Calculated properties

According to BEEF-vdW, BiSbSeTe2 (P2/m, No. 10) (under uniaxial strain of +1.5% in the [010] direction) (remark: without LO-TO splitting) has a maximum zone-center phonon frequency (no LO-TO splitting) of 159 cm^-1.
According to r2SCAN meta-GGA, Ta8SiGe3 (P422) (remark: without LO-TO splitting) has a maximum zone-center phonon frequency (no LO-TO splitting) of 406 cm^-1.
According to r2SCAN+rVV10, In2(C2O4)(SeO3)2·4H2O (P-1, No. 2) (remark: without LO-TO splitting) has a maximum zone-center phonon frequency (no LO-TO splitting) of 3710 cm^-1.
According to r2SCAN meta-GGA, HfY2S5 (Pnma, No. 62) (remark: without LO-TO splitting) has a maximum zone-center phonon frequency (no LO-TO splitting) of 365 cm^-1.
At the r2SCAN meta-GGA level, MgS (F-43m) (remark: without LO-TO splitting) shows a maximum zone-center phonon frequency (no LO-TO splitting) of 336 cm^-1. In experiments on MgS (Fm-3m), the highest zone-centre phonon is 240 cm⁻¹ (infrared spectroscopy).
According to PET-MAD-S 1.6 (machine-learned potential), Pt2NbTa (C2/m, No. 12) ((001) plane strained biaxially by +1.6%) (remark: without LO-TO splitting) has a maximum zone-center phonon frequency (no LO-TO splitting) of 236 cm^-1.
At the r2SCAN meta-GGA level, L10 CuAu (P4/mmm, No. 123) (under uniaxial strain of +1% in the [100] direction) (remark: without LO-TO splitting) shows a maximum zone-center phonon frequency (no LO-TO splitting) of 191 cm^-1.
According to SevenNet-l3i5 (machine-learned potential), AlGaMn (P4_2/mmc, No. 131) (remark: without LO-TO splitting) has a maximum zone-center phonon frequency (no LO-TO splitting) of 359 cm^-1.
According to r2SCAN meta-GGA, Y2Ca3Si3O12 (Ia-3d, No. 230) (remark: without LO-TO splitting) has a maximum zone-center phonon frequency (no LO-TO splitting) of 977 cm^-1.
According to SevenNet-l3i5 (machine-learned potential), Ir7Ti5 (P-3m1, No. 164) (remark: without LO-TO splitting) has a maximum zone-center phonon frequency (no LO-TO splitting) of 355 cm^-1.
According to SevenNet-0+D3(BJ) (machine-learned potential), NbLaSe4 (P2/c, No. 13) (remark: without LO-TO splitting) has a maximum zone-center phonon frequency (no LO-TO splitting) of 259 cm^-1.
At the r2SCAN meta-GGA level, USrBa2O6 (R-3, No. 148) (remark: has imaginary modes; without LO-TO splitting) shows a maximum zone-center phonon frequency (no LO-TO splitting) of 722 cm^-1.